{"compound": "AgCu5", "space_group": "P4/mmm, #123", "method": "PET-OMAD-S (machine-learned potential)", "bulk modulus K [GPa]": 145}
{"compound": "CsPdBr3", "space_group": "C2/c, #15", "method": "PET-OMAD-S (machine-learned potential)", "bulk modulus K [GPa]": 10}
{"compound": "Mg2Hg4S2TeSe3", "space_group": "P1, #1", "method": "r²SCAN", "bulk modulus K [GPa]": 50}
{"compound": "UB2", "space_group": "P6/mmm", "measured": "bulk modulus = 216 GPa", "method": "r²SCAN", "bulk modulus K [GPa]": 205}
{"compound": "Zr2TaC3", "space_group": "I4/mmm", "method": "r²SCAN", "bulk modulus K [GPa]": 263}
{"compound": "wolframite-type MgWO4", "space_group": "P2/c, #13", "measured": "bulk modulus = 160 GPa (wolframite, powder, high-pressure x-ray diffraction)", "method": "revPBE+D3, under hydrostatic pressure", "bulk modulus K [GPa]": 139}
{"compound": "Ni2PdSi4", "space_group": "C2/m, #12", "method": "r²SCAN", "bulk modulus K [GPa]": 168}
{"compound": "SrIrGa4", "space_group": "Pmma, #51", "method": "r²SCAN", "bulk modulus K [GPa]": 72}
{"compound": "Cu3AsSe2S2", "space_group": "C2", "method": "r²SCAN", "bulk modulus K [GPa]": 74}
{"compound": "DyZrP2", "space_group": "R-3m, #166", "method": "r²SCAN", "bulk modulus K [GPa]": 117}
{"compound": "Rb2CuTaS4", "space_group": "Fddd", "method": "r²SCAN+rVV10", "bulk modulus K [GPa]": 23}
{"compound": "Y3Pt3In2Sn", "space_group": "Amm2", "method": "r²SCAN", "bulk modulus K [GPa]": 114}
{"compound": "Ge6SiO8", "space_group": "F-43m, #216", "method": "GGA-PBEsol", "bulk modulus K [GPa]": 41}
{"compound": "RuCuAl4", "space_group": "P4/mcc, #124", "method": "GGA-PBEsol", "bulk modulus K [GPa]": 91}
{"compound": "Sr2La4Bi3O2", "space_group": "I4/mmm, #139", "method": "r²SCAN+rVV10", "bulk modulus K [GPa]": 57}
{"compound": "NiPd2Sn4", "space_group": "R-3m, #166", "method": "r²SCAN", "bulk modulus K [GPa]": 106}
{"compound": "BaNd2NiO5", "space_group": "Immm, #71", "method": "r²SCAN+U", "bulk modulus K [GPa]": 132}
{"compound": "NaBi2TaO6", "space_group": "R3, #146", "system": "ordered R3 structure with 50% unlike-atom pairs", "method": "MACE-MPA-0 (machine-learned potential)", "bulk modulus K [GPa]": 80}
{"compound": "Sc3In5O12", "space_group": "R-3, #148", "method": "r²SCAN", "bulk modulus K [GPa]": 174}
{"compound": "Mg2Au3Zn", "space_group": "P4/mmm, #123", "method": "r²SCAN", "bulk modulus K [GPa]": 104}
{"compound": "Zr4Fe2In5", "space_group": "P2/m, #10", "method": "r²SCAN", "bulk modulus K [GPa]": 94}
{"compound": "AgCuO2", "space_group": "P21/c", "measured": "AgCuO2 (C2/m): bulk modulus = 118.2 GPa (high-pressure X-ray powder diffraction to 36 GPa)", "method": "r²SCAN", "bulk modulus K [GPa]": 101}
{"compound": "SrCu2(BO3)2", "space_group": "I4/mcm", "method": "r²SCAN", "bulk modulus K [GPa]": 86}
{"compound": "YSc2Cu3O6", "space_group": "C2/m", "method": "MACE-MPA-0 (machine-learned potential)", "bulk modulus K [GPa]": 124}